formula; symmetry; expt.; functional; remark; result
sillenite-type Bi₁₂GeO₂₀; -; band gap 3.25 eV (optical); GW (G0W0 from r²SCAN); -; computed band gap 3.82 eV
Na2TlCrF8; Cmmm; -; r²SCAN+U; -; "nearest neighbours (Cr–F) 1.88 Å; nearest neighbours (Tl–F) 2.07 Å; nearest neighbours (Na–F) 2.22 Å"
monoclinic MnSc₂C₂; C2/m, #12; -; DFT-HSE06; -; computed band gap 0.00 eV
monoclinic Tm₁₃Te₂₀; P2/m, #10; -; DFT-r2SCAN; 4f moments left out; magnetic moment 0.00 μB per atom